First-principles data

[r²SCAN] LaThSi2 (No. 38): magnetic moment = 0.06 μB/atom
[r²SCAN] LaOs2B2 (No. 70), (1 1 1) facet (remark: on (111), nearest to B and Os): barrier to splitting adsorbed N2 in r2SCAN = 1.34 eV, transition-state energy for splitting N2 in r2SCAN = -0.16 eV, energy of N2's fragments side by side in r2SCAN = -1.76 eV
[r2SCAN+rVV10] CsCuCdTe2 (No. 67): calculated band gap = 2.08 eV
[PBE] PbTiO3 (P4mm), at 4 GPa: volume = 12.7 Å³/atom [expt.: PbTiO3 (P4mm) at ambient pressure: volume = 12.67 Å³/atom (158 K, diffraction)]
[PBE] Cs2RbCl3 (No. 164): volume = 35.9 Å³/atom
[PET-OMAD-S (machine-learned potential)] gamma-MoC (No. 187), at 2.5 GPa (remark: without LO-TO splitting): highest zone-center phonon = 597 cm-1
[r²SCAN] Eu4PdPt3 (No. 25): density = 11.07 g/cm³, energy above competing phases = -5 meV/atom, cohesive energy = 4.70 eV/atom, states at Fermi level = 1.21 per eV per atom
[r2SCAN+rVV10] CsLi2TaS4 (No. 121): density = 3.67 g/cm³, cohesive energy = 4.45 eV/atom
[r²SCAN] NaLi4Ba (No. 186): density = 1.66 g/cm³, energy above competing phases = 23 meV/atom, cohesive energy = 1.56 eV/atom, states at Fermi level = 0.62 per eV per atom
[r²SCAN] LiYTl (No. 194): bulk modulus = 50 GPa
[r2SCAN+rVV10] tolovkite (IrSbS) (No. 198): hole mass in the heaviest direction = 0.54 mₑ, holes' distance to the next band at their edge = 0.43 eV, electrons' least distance to the next band, among the states near their edge = 0.00 eV, holes' least distance to the next band, among the states near their edge = 0.10 eV, greatest mass of either carrier in any direction = 1.60 mₑ
[DD-r2SCANH with spin-orbit coupling] BeWN2 (No. 186): excess of the least direct gap over the band gap by DD-r2SCANH = 0.11 eV
[r²SCAN] Li2TlBO3 (No. 59): volume = 11.0 Å³/atom
[EAM (force field)] C15 ZrW2: volume = 18.5 Å³/atom [expt.: volume = 18.51 Å³/atom (diffraction)]
[PBEsol] rhombohedral Al4C3 (R-3m), at 16 GPa: bulk modulus = 225 GPa [expt.: Al4C3 (R-3m) at ambient pressure: bulk modulus = 233 GPa]
[PET-OMAD-S (machine-learned potential)] Nb2SiAs (P63/mmc): elastic constant C44 = 135.2 GPa, Poisson's ratio (Hill average) = 0.292, longitudinal speed of sound in a polycrystal = 5.933 km/s, transverse speed of sound in a polycrystal = 3.218 km/s, elastic Debye temperature = 414.2 K
[DD-r2SCANH with spin-orbit coupling] ordered Ba0.5Sr0.5TiO3 (No. 38): calculated band gap = 3.94 eV [expt.: Ba0.5Sr0.5TiO3 (alloy, Pm-3m): band gap = 3.46 eV (film, optical absorption edge)]
[r2SCAN+rVV10] Li2Mg2In3P5 (I-4m2): volume = 21.7 Å³/atom
[r²SCAN] hexagonal WC, +2% biaxial strain in the (0001) plane: resistivity times mean free path, ρλ (along c) = 37.20 10⁻¹⁶ Ω m², energy relative to the unstrained cell = 22.89 meV/atom, mean in-plane stress, positive in tension = 16.80 GPa
[r²SCAN] ScPtSi (Pnma): magnetic moment = 0.00 μB/atom
[r2SCAN+rVV10] Lu2CuSe3Cl (No. 160): formation energy = -1.70 eV/atom
[r²SCAN] ScIn2AlGa2N6 (Cm): calculated widest gap near the Fermi level = 1.678 eV, calculated gap between filled and empty levels = 1.678 eV
[PW91] PtClBr, sheet, two layers, turned 180°, Br over Br: density of states within about 0.2 eV of the Fermi level = 1.883 states/eV per atom
[PBE] ordered LiGaSe1.5S0.5 (No. 7): calculated least direct gap = 2.30 eV